{"formula": "lithium gallium disulfide", "sg": "Pna21", "xc": "r²SCAN", "high-frequency dielectric constant ε_∞": 4.54, "wavenumber of the lowest optical phonon at the Γ point [cm⁻¹]": 79, "maximum zone-center phonon frequency with LO-TO splitting [cm⁻¹]": 443, "average polar-mode frequency ⟨ω⟩ [cm⁻¹]": 270}
{"formula": "Ru2As3P", "sg": "Pm", "xc": "HSE06", "high-frequency dielectric constant ε_∞": 16.4, "real part of the refractive index": 4.05, "birefringence": 0.421, "sub-bandgap reflectance": 0.365, "high-frequency polarizability α_∞ [Å³ per formula unit]": 19.5}
{"formula": "LiScSi2O6 pyroxene", "sg": "C2/c", "xc": "HSE06", "high-frequency dielectric constant ε_∞": 2.85, "wavenumber of the lowest optical phonon at the Γ point [cm⁻¹]": 94, "maximum zone-center phonon frequency with LO-TO splitting [cm⁻¹]": 1175}
{"formula": "aluminium phosphite", "sg": "P63/m", "xc": "r²SCAN", "high-frequency dielectric constant ε_∞": 2.48, "ionic permittivity": 2.57, "real part of the refractive index": 1.57, "birefringence": 0.014, "sub-bandgap reflectance": 0.050, "high-frequency polarizability α_∞ [Å³ per formula unit]": 15.1}
{"formula": "Ba2TaO5", "sg": "Pnma", "xc": "HSE06", "high-frequency dielectric constant ε_∞": 4.50, "real part of the refractive index": 2.12, "birefringence": 0.390, "sub-bandgap reflectance": 0.129, "high-frequency polarizability α_∞ [Å³ per formula unit]": 16.5}
{"formula": "α-hafnium tungstate", "xc": "HSE06", "high-frequency dielectric constant ε_∞": 3.12, "real part of the refractive index": 1.77, "birefringence": 0.000, "sub-bandgap reflectance": 0.077, "high-frequency polarizability α_∞ [Å³ per formula unit]": 19.0}
{"formula": "paracostibite (cobalt sulfoantimonide)", "xc": "r²SCAN", "high-frequency dielectric constant ε_∞": 21.9, "ionic permittivity": 5.03, "real part of the refractive index": 4.67, "birefringence": 0.463, "sub-bandgap reflectance": 0.419, "high-frequency polarizability α_∞ [Å³ per formula unit]": 10.5}
{"formula": "Pb2ZrTiO6", "sg": "I4mm", "xc": "r2SCANh", "high-frequency dielectric constant ε_∞": 5.67, "wavenumber of the lowest optical phonon at the Γ point [cm⁻¹]": -14, "maximum zone-center phonon frequency with LO-TO splitting [cm⁻¹]": 824, "measured": "PbZr0.5Ti0.5O3 (perovskite, P4mm): electronic permittivity = 5.64 (film, spectroscopic ellipsometry)"}
{"formula": "YCuZnAs2", "sg": "P3m1", "xc": "HSE06", "high-frequency dielectric constant ε_∞": 14.5, "real part of the refractive index": 3.81, "birefringence": 0.143, "sub-bandgap reflectance": 0.342, "high-frequency polarizability α_∞ [Å³ per formula unit]": 19.0}
{"formula": "In2CrF8", "sg": "C2/m", "xc": "HSE06", "high-frequency dielectric constant ε_∞": 2.32, "real part of the refractive index": 1.52, "birefringence": 0.043, "sub-bandgap reflectance": 0.043, "high-frequency polarizability α_∞ [Å³ per formula unit]": 10.7}
{"formula": "Ba2GeO2S2", "sg": "P21/m", "xc": "r²SCAN", "high-frequency dielectric constant ε_∞": 4.00, "ionic permittivity": 7.24, "real part of the refractive index": 2.00, "birefringence": 0.074, "sub-bandgap reflectance": 0.111, "high-frequency polarizability α_∞ [Å³ per formula unit]": 18.8}
{"formula": "GeB4O7", "sg": "Pmn21", "xc": "HSE06", "high-frequency dielectric constant ε_∞": 3.44, "real part of the refractive index": 1.85, "birefringence": 0.042, "sub-bandgap reflectance": 0.090, "high-frequency polarizability α_∞ [Å³ per formula unit]": 10.6}
{"formula": "Mg4Te3Se", "sg": "R3m", "xc": "r2SCAN and r2SCAN+rVV10", "high-frequency dielectric constant ε_∞": 4.83, "ionic permittivity": 2.36, "real part of the refractive index": 2.20, "birefringence": 0.002, "sub-bandgap reflectance": 0.140, "high-frequency polarizability α_∞ [Å³ per formula unit]": 33.7}
{"formula": "C4H10Cl2FeN2", "sg": "C2/c", "xc": "HSE06", "high-frequency dielectric constant ε_∞": 2.67, "real part of the refractive index": 1.63, "birefringence": 0.063, "sub-bandgap reflectance": 0.058, "high-frequency polarizability α_∞ [Å³ per formula unit]": 16.3}
{"formula": "iron(III) phosphinate", "sg": "R-3", "xc": "HSE06", "high-frequency dielectric constant ε_∞": 3.03, "real part of the refractive index": 1.74, "birefringence": 0.103, "sub-bandgap reflectance": 0.073, "high-frequency polarizability α_∞ [Å³ per formula unit]": 15.7}
{"formula": "aurivilliusite (Hg2OI)", "xc": "HSE06", "high-frequency dielectric constant ε_∞": 6.39, "real part of the refractive index": 2.53, "birefringence": 0.461, "sub-bandgap reflectance": 0.188, "high-frequency polarizability α_∞ [Å³ per formula unit]": 15.4}
{"formula": "CsBiSiS4", "sg": "P21/c", "xc": "HSE06", "high-frequency dielectric constant ε_∞": 5.10, "real part of the refractive index": 2.26, "birefringence": 0.408, "sub-bandgap reflectance": 0.149, "high-frequency polarizability α_∞ [Å³ per formula unit]": 26.9}
{"formula": "LaMnS3", "sg": "Pnma", "xc": "HSE06", "high-frequency dielectric constant ε_∞": 12.5, "real part of the refractive index": 3.54, "birefringence": 0.269, "sub-bandgap reflectance": 0.313, "high-frequency polarizability α_∞ [Å³ per formula unit]": 19.2}
{"formula": "terbium indate", "sg": "P63cm", "xc": "r²SCAN", "high-frequency dielectric constant ε_∞": 4.10, "ionic permittivity": 8.49, "real part of the refractive index": 2.03, "birefringence": 0.028, "sub-bandgap reflectance": 0.115, "high-frequency polarizability α_∞ [Å³ per formula unit]": 8.57}
{"formula": "CuAuF5", "sg": "P-1", "xc": "HSE06", "high-frequency dielectric constant ε_∞": 2.79, "real part of the refractive index": 1.67, "birefringence": 0.255, "sub-bandgap reflectance": 0.063, "high-frequency polarizability α_∞ [Å³ per formula unit]": 8.55}
{"formula": "KTl2MoF6", "sg": "Fm-3m", "xc": "r2SCAN+U and HSE06", "remark": "has imaginary modes", "high-frequency dielectric constant ε_∞": 2.65, "real part of the refractive index": 1.63, "birefringence": 0.000, "sub-bandgap reflectance": 0.057, "high-frequency polarizability α_∞ [Å³ per formula unit]": 15.7, "max. polar LO freq. [cm⁻¹]": 535}
{"formula": "MgCdS2", "sg": "Pna21", "xc": "HSE06", "high-frequency dielectric constant ε_∞": 4.35, "real part of the refractive index": 2.09, "birefringence": 0.020, "sub-bandgap reflectance": 0.124, "high-frequency polarizability α_∞ [Å³ per formula unit]": 12.1}
{"formula": "LiCeP4O12", "sg": "C2/c", "xc": "r2SCAN+U and HSE06", "high-frequency dielectric constant ε_∞": 2.56, "ionic permittivity": 3.77, "real part of the refractive index": 1.60, "birefringence": 0.009, "sub-bandgap reflectance": 0.053, "high-frequency polarizability α_∞ [Å³ per formula unit]": 19.0}
{"formula": "ZnBeTe2", "sg": "I-42d", "xc": "HSE06", "high-frequency dielectric constant ε_∞": 7.11, "real part of the refractive index": 2.67, "birefringence": 0.022, "sub-bandgap reflectance": 0.207, "high-frequency polarizability α_∞ [Å³ per formula unit]": 16.1}
{"formula": "grossular garnet Ca3Al2Si3O12", "xc": "HSE06", "high-frequency dielectric constant ε_∞": 2.98, "real part of the refractive index": 1.73, "birefringence": 0.000, "sub-bandgap reflectance": 0.071, "high-frequency polarizability α_∞ [Å³ per formula unit]": 19.7, "measured": "refractive index = 1.74 (grossular, polycrystal, at 589 nm)"}
{"formula": "C4H6O7Sr", "sg": "P21", "xc": "r2SCAN and r2SCAN+rVV10", "high-frequency dielectric constant ε_∞": 2.47, "ionic permittivity": 2.65, "real part of the refractive index": 1.57, "birefringence": 0.035, "sub-bandgap reflectance": 0.049, "high-frequency polarizability α_∞ [Å³ per formula unit]": 13.8}
{"formula": "Na2TiCl4", "sg": "Pbam", "xc": "HSE06", "high-frequency dielectric constant ε_∞": 2.74, "real part of the refractive index": 1.65, "birefringence": 0.059, "sub-bandgap reflectance": 0.061, "high-frequency polarizability α_∞ [Å³ per formula unit]": 14.0}
{"formula": "Rb2Al2Si3O10", "sg": "Fdd2", "xc": "HSE06", "high-frequency dielectric constant ε_∞": 2.27, "real part of the refractive index": 1.51, "birefringence": 0.016, "sub-bandgap reflectance": 0.041, "high-frequency polarizability α_∞ [Å³ per formula unit]": 18.6}
{"formula": "tellurium(IV) oxide", "sg": "P-1", "xc": "HSE06", "high-frequency dielectric constant ε_∞": 4.37, "real part of the refractive index": 2.09, "birefringence": 0.387, "sub-bandgap reflectance": 0.124, "high-frequency polarizability α_∞ [Å³ per formula unit]": 5.98, "measured": "TeO2 (P41212): refractive index = 2.27 (at 633 nm); TeO2 (alpha, tetragonal paratellurite, P41212): electronic permittivity = 5.38 (single crystal, along c, 300 K, FT-IR reflectance); TeO2 (tellurite, Pbca): size of the birefringence = 0.35 (single crystal, at 671 nm)"}
{"formula": "SrCuSF", "sg": "P4/nmm", "xc": "r²SCAN", "high-frequency dielectric constant ε_∞": 4.90, "ionic permittivity": 7.64, "real part of the refractive index": 2.21, "birefringence": 0.339, "sub-bandgap reflectance": 0.142, "high-frequency polarizability α_∞ [Å³ per formula unit]": 9.05}
{"formula": "Na4MgGe2Se6", "sg": "C2", "xc": "HSE06", "high-frequency dielectric constant ε_∞": 5.01, "real part of the refractive index": 2.24, "birefringence": 0.140, "sub-bandgap reflectance": 0.146, "high-frequency polarizability α_∞ [Å³ per formula unit]": 43.1}
{"formula": "iron(III) arsenate", "sg": "Imma", "xc": "HSE06", "high-frequency dielectric constant ε_∞": 3.57, "real part of the refractive index": 1.89, "birefringence": 0.117, "sub-bandgap reflectance": 0.095, "high-frequency polarizability α_∞ [Å³ per formula unit]": 8.83}